V3AlC2 (P63/mmc)
functional: r2SCAN
B$_0$: 211 GPa

Ni$_3$Ta$_2$S$_8$ (Pbam)
functional: r2SCAN
B$_0$: 37 GPa

Ni$_2$ZrLaGe$_2$ (P$\bar{3}$m1)
functional: r2SCAN
B$_0$: 116 GPa

TbVO4 (I41/amd), on the r2SCAN structure
functional: RPA
B$_0$: 141 GPa
expt.: bulk modulus = 122 GPa (zircon, powder, 300 K, high-pressure synchrotron XRD)

KSbSe2 (R-3m)
functional: PET-OMat-S+D3(BJ) (machine-learned potential)
B$_0$: 38 GPa

CaZrSb (P4/nmm)
functional: HSE06
B$_0$: 64 GPa

lead fluoride (Fm$\bar{3}$m)
functional: PBE+D3
B$_0$: 70 GPa
expt.: bulk modulus = 61.1 GPa (cubic, 300 K)

Ga$_2$Au$_2$Mg$_2$Sr (R$\bar{3}$m)
functional: r2SCAN
B$_0$: 62 GPa